Calculations on Tutton salt Tl2Ni(SO4)2·6H2O with r2SCAN+U yield a root mean square displacement (RMSD) of Tl along the crystallographic a axis at 298 K of 0.178 Å, an rms displacement u_rms of Tl along [010] at T = 298 K of 0.175 Å, a r.m.s. amplitude of thermal vibration of Tl along the c-axis at T = 298 K of 0.181 Å, a root mean square displacement (RMSD) of Ni along the crystallographic a axis at 298 K of 0.128 Å, an rms displacement u_rms of Ni along [010] at T = 298 K of 0.127 Å and a r.m.s. amplitude of thermal vibration of Ni along the c-axis at T = 298 K of 0.122 Å.
Calculations on holes in orthorhombic CuAlHfS4 [Imma] with r2SCAN + SOC (remark: The undoped crystal's own electrons and holes change the coefficient by 10 μV/K or more up to 10¹⁹ per cm³ at 600 K and up to 10²⁰ at 900 K, and the second set's often at heavier doping and lower temperature too. Those values, of which some even have their sign reversed, hang on the gap, and on giving electrons and holes the same relaxation time. r2SCAN usually makes a gap too narrow. HSE06 gives these bands a gap of 1.08 eV) yield a S (300 K, doping 1e+18 cm⁻³) of 554 uV/K, a S (300 K, doping 1e+19 cm⁻³) of 362 uV/K, a S (300 K, doping 1e+20 cm⁻³) of 192 uV/K and a S (300 K, doping 1e+21 cm⁻³) of 56 uV/K.
With r2SCAN with HSE06 band edges, we obtain for antisite Al on the N sublattice in 4H-aluminium nitride [P63mc] (2a position (0, 0, 0.31), optimal growth conditions for forming this defect) (remark: further charges may be stable) a formation energy for EF in the middle of the band gap of 7.01 eV.
Calculations on Zn4Si2O7(OH)2·H2O [Imm2] with optB88-vdW yield an enthalpy of formation of -1.84 eV atom⁻¹. Experiment gives it a formation enthalpy of -3865 kJ/mol for Zn4Si2H4O10 (298.15 K, melt solution calorimetry).
Calculations on trigonal SrSnWO6 [P-31c] with r2SCAN yield an αe of 3.28, an electron-polaron binding energy Eb of 201 meV, an αh of 6.99 and a mean energy of the longitudinal polar phonons of 62 meV.
With r2SCAN, we obtain for orthorhombic Nb2RuIr5 [Pbam] a niobium electric field gradient (Vzz) of -0.35 ×10²¹ V/m², an EFG asymmetry parameter η at the Nb site of 0.20, a size of the Nb NMR quadrupolar coupling CQ of 2.74 MHz, a highest nuclear quadrupole resonance frequency of niobium of 0.455 MHz and an EFG asymmetry parameter η at the Ru site of 0.07.
Calculations on rhombohedral Na4PrEr3S8 [R-3m] with r2SCAN yield an energy above the convex hull of 10 meV/atom and a D_calc of 4.50 g/cm^3.
With r2SCAN+U, we obtain for rhombohedral CsLi2CeCl6 [R-3] a size of the Li NMR quadrupolar coupling CQ of 0.0048 MHz, a highest nuclear quadrupole resonance frequency of lithium of 0.0024 MHz, a chlorine electric field gradient (Vzz) of 1.04 ×10²¹ V/m², an EFG asymmetry parameter η at the Cl site of 0.71, a size of the Cl NMR quadrupolar coupling CQ of 2.06 MHz and a highest nuclear quadrupole resonance frequency of chlorine of 1.11 MHz.